Computed values

[r2SCAN] TaMo4 (I4/mmm): elastic tensor component C11 = 476 GPa, elastic tensor component C12 = 154 GPa, elastic tensor component C13 = 157 GPa, elastic tensor component C33 = 461 GPa, elastic tensor component C44 = 103 GPa, elastic tensor component C66 = 101 GPa
[r2SCAN shifted to the HSE06 gap + spin-orbit coupling] BiCdCl (Cm): refractive index along the b axis at 589 nm = 2.90, principal index of refraction at λ = 589 nm with vibration direction 60° from c = 2.91, refractive index at 589 nm for light polarized at 28° to a = 3.49
[r2SCAN+rVV10] Cs2Sn2Se3 (P-1): electron band mass = 0.66 mₑ
[r2SCAN+rVV10] body-centered cubic Nb(110)/cubic TlBr(110) interface: shortest interatomic distance across the interface = 2.66 Å
[r2SCAN] TiRh5Ga4 (P4/mmm): atomic volume = 13.8 Å3/atom
[BEEF-vdW] Sr2AsCl (R-3m): lowest ω_opt(Γ) (< 0 if imaginary) = 74.11 cm^-1
[r2SCAN+U] CaCoCmO4 (I4mm) (remark: One compound that might be among its lowest competing phases, Co3Cm4O10 (structure by analogy, space group P2_1/c, with 68 atoms in its primitive cell), went uncalculated, so the energy above the hull may be too low): convex hull distance ΔE_hull = 33 meV atom⁻¹
[r2SCAN] Mn3FeRh4 (Pmmm): atomic volume = 13.9 Å3/atom
[r2SCAN] Ba6Mg11F34 (P-1): ΔEf = -3.97 eV per atom
[r2SCAN] Pb4Zr3TiO12 (I4mm), Pb 4f XPS peak, reference: lead, in space group 225: binding energy EB (E_VBM = 0) = 136.70 eV, ΔBE = -0.20 eV, initial-state contribution to the binding energy shift = -1.75 eV, final-state contribution to the CLS = 1.54 eV
[r2SCAN] Ca6Ag2N (P21/c): G-modulus = 14.0 GPa, modulus of elasticity in tension = 36.6 GPa, Poisson ratio (ν) = 0.30, volumetric mass density = 3.07 g/cc, bulk modulus (K) = 30.8 GPa, A^U = 0.80
[PBEsol] Ge3SeTe2 (P3m1), (0001) in-plane biaxial strain of +2.4%, no out-of-plane cell relaxation: lowest ω_opt(Γ) (< 0 if imaginary) = 49.47 cm^-1
[r2SCAN] AuHfN (R-3m): interband contribution to ε2 at 0.5 eV = 0.01, interband contribution to ε2 at 0.75 eV = 4.5, interband contribution to ε2 at 1 eV = 13, interband contribution to ε2 at 1.25 eV = 16, interband contribution to ε2 at 1.5 eV = 15, interband contribution to ε2 at 2 eV = 27
[HSEsol] Ba3GaN3 (P21/c): theoretical Eg (direct) = 2.35 eV, volumetric mass density = 6.47 g/cc, energy above the lowest-energy combination of other phases = 46 meV atom⁻¹
[r2SCAN] Ni3CuGe2 (Imma): R(450 nm) = 45 %, R(550 nm) = 51 %, R(633 nm) = 53 %, R(650 nm) = 54 %
[r2SCAN] Li2BaCd2Ge2 (R-3m): mean Bader charge on lithium atoms = 0.86 e, mean Bader charge on barium atoms = 1.28 e, mean Bader charge on cadmium atoms = -0.26 e, mean Bader charge on germanium atoms = -1.25 e
[r2SCAN] Cd2ScSbO6 (R3): bulk/shear modulus ratio = 2.10, longitudinal sound velocity = 6.44 km/s, shear sound velocity = 3.47 km/s, average acoustic velocity = 3.88 km/s, Debye temperature θD = 501 K, glass limit of κ_lat = 1.4 W m⁻¹ K⁻¹
[r2SCAN] BaPtZn (P63/mmc): DOS(EF) (with SOC) = 0.39 per eV per atom
[r2SCAN] Sc2GeN (P63/mmc): electronic DOS in a window of about ±0.2 eV centered on the Fermi energy = 0.277 states/eV per atom
[r2SCAN+rVV10] P6422 TaSi2(0001) on P-3m1 PtS2(0001): shortest interatomic distance across the interface = 2.32 Å, interfacial dipole = -1.19 eV
[r2SCAN with HSE06 band edges] BeGeN2 (Pna21), native N interstitial, at the chemical potentials of the host's decomposition phases: defect formation energy at mid-gap = 6.14 eV
[r2SCAN+rVV10] F-43m AlP(111)A on Fm-3m CaF2(111), fit 2: work of separation (WoS) = 1.12 J m⁻², shortest interatomic distance across the interface = 1.89 Å, interfacial dipole = 1.56 eV
[r2SCAN] CaAg2GaAl (Imm2): CIELAB lightness = 85, CIELAB a* = -5, b* (CIELAB color) = 6, colour coordinate C* (CIELAB) = 8
[HSE06] Ba5InTe6 (C2/m): maximum absolute local magnetic moment on In (atomic-sphere integration) = 0.28 μB
[r2SCAN+rVV10] Ru(0001) bonded to NiGe(011): interface distance d_int = 1.94 Å
[r2SCAN shifted to the HSE06 gap + spin-orbit coupling] CsRb3Hg2Pb2 (Pm): static refractive index n(0) = 3.58, electronic contribution to the dielectric constant = 12.8, index of refraction at 589 nm = 2.88, static electronic birefringence = 0.878, Δn(589 nm) = 1.252, direct-transition absorption onset at α = 1 × 10⁴ cm⁻¹ = 0.74 eV
[r2SCAN0] CrPO4 (Cmcm), at 15 GPa: maximum spin magnetic moment on a single atom = 2.880 μB; vs measured: CrPO4 (Cmcm) at ambient pressure: ordered moment = 2.55 μB (for Cr, 5 K, powder neutron diffraction)
[RPA@r2SCAN] PdSe (Fm-3m): relative energy vs. the R-3m polymorph = -16.75 meV atom⁻¹
[r2SCAN] zircon-type HfSiO4, complex formed by a P-on-Si substitution and a Hf vacancy defect (remark: the host may rearrange around P_Si–v_Hf(+1); P_Si–v_Hf can rearrange into a lower defect): complex binding energy (P(Si)⁺¹ + Vac(Hf)⁰ → (P(Si)-Vac(Hf))⁺¹, positive means attraction) = 0.55 eV
[r2SCAN+U] RbNi(SeO4)2 (R-3): convex hull distance ΔE_hull = 60 meV atom⁻¹, volumetric mass density = 4.01 g/cc
[r2SCAN] LaYRh2 (Amm2): worst-axis ρ0λ = 54.4 ×10⁻¹⁶ Ω m²
[r2SCAN] ordered Sn0.75Ge0.25O2 (Immm), absolute temperature 300 K: cubic anharmonic force as a percentage of the harmonic force at classical thermal displacements = 13, four-phonon scattering as a percentage of all scattering of heat-carrying phonons = 3, tunnelling contribution as a percentage of thermal conductivity = 1